1. tetragonal BaAlSi3 (I4mm): r²SCAN net magnetization 0.00 μB/atom
2. cubic Al2Ru (Fm-3m): PET-MAD-S 1.6 (machine-learned potential) formation enthalpy -0.34 eV/atom
3. nickeline (NiAs) (P63/mmc): WC (remark: doubtful) ⟨v_F⟩ 5.396 10⁵ m/s
4. monoclinic (HClO)(BrClO) (P21): HSE06 computed direct gap E_g^dir 2.95 eV
5. tetragonal KCuWS4 (I-4): r²SCAN crystal density 3.89 g cm⁻³, energy above the lowest-energy combination of other phases -3 meV atom⁻¹, E_coh 4.36 eV/atom
6. cubic K2LiIrO6 (Fm-3m): r²SCAN average volume per atom 12.7 Å³ per atom
7. monoclinic NbOF3 (Cm): r²SCAN+rVV10 formation enthalpy -3.23 eV/atom
8. cubic CsTlBr3 (Fm-3m), along: 1 0 0: r²SCAN+rVV10 ideal strength in tension 2.6 GPa, ε at σ_max in tension 16 %
9. hexagonal LaScO3 (P63/mmc): MACE-MPA-0 (machine-learned potential) average volume per atom 15.2 Å³ per atom; vs experiment: LaScO3 (Pnma): volume 13.31 Å³/atom (diffraction)
10. monoclinic MnPdF5 (C2/c): r²SCAN+U maximum magnetic moment on an individual atom 3.28 Bohr magnetons, net magnetization 0.00 T, E(lowest non-FM order) − E(FM) -43 meV per magnetic atom
11. orthorhombic MnRhGe (Pnma): r²SCAN+rVV10 crystal density 8.69 g cm⁻³, energy above the lowest-energy combination of other phases 25 meV atom⁻¹, E_coh 4.96 eV/atom, density of states at the Fermi energy 0.25 per eV per atom
12. MAX-phase Ti2GeC: PBEsol, quasi-harmonic to first order average linear thermal expansion coefficient at 300 K (PBEsol) 7.8 10⁻⁶/K, average α_L (PBEsol, 300–1000 K) 9.0 10⁻⁶/K, Grüneisen γ (PBEsol, 300 K) 1.50; vs experiment: linear thermal expansion coefficient 10.3 10⁻⁶/K (211 MAX phase, along a, high-temperature diffraction)
13. NaZn3ScS5 (P-3m1), temperature: 300: r²SCAN mean κ_lat at 300 K with no phonon–isotope scattering (r2SCAN phonon BTE) 6.46 W/(m·K), mode-averaged phonon linewidth normalized by frequency at 300 K with the r2SCAN meta-GGA 1.6 %, proportion of κ_L due to wave-like phonon tunnelling at 300 K (Boltzmann equation, r2SCAN) 3 %, relative weight of four-phonon processes in the scattering of heat-conducting phonons at 300 K (r2SCAN Boltzmann transport) 10 %, r2SCAN BTE mean free path Λ_50 at 50% thermal conductivity accumulation at 300 K 31.4 nm
14. BaAg4PbS4 (P-3m1), element: Ag: harmonic phonons (PBEsol, with r²SCAN's Born charges) minimum PBEsol ω_opt at Γ (< 0 if imaginary) 22 cm-1, GGA-PBEsol frequency of the top Gamma-point phonon excluding the LO shift 255 cm-1, lowest phonon frequency at cell-doubling q-points (PBEsol, negative if imaginary) 14 cm-1, most negative imaginary-mode wavenumber calculated with the PBEsol functional (0 if none) 0 cm-1, highest phonon frequency calculated with PBEsol 264 cm-1, average phonon wavenumber in GGA-PBEsol 122 cm-1
15. ZnTe:As,S ([As] = 10^19.42 cm⁻³, [S] = 10^20.7 cm⁻³) grown at 1000 °C with anion share 0.37: HSE (33% exact exchange) defect energies in mass action log10 hole carrier concentration (cm-3) 19.42, log10 of the compensating charge concentration in cm⁻³ 16.98, μ − μ_sat -0.0934 eV
16. cubic Cu3VSe4 (P-43m): PBEsol average volume per atom 21.0 Å³ per atom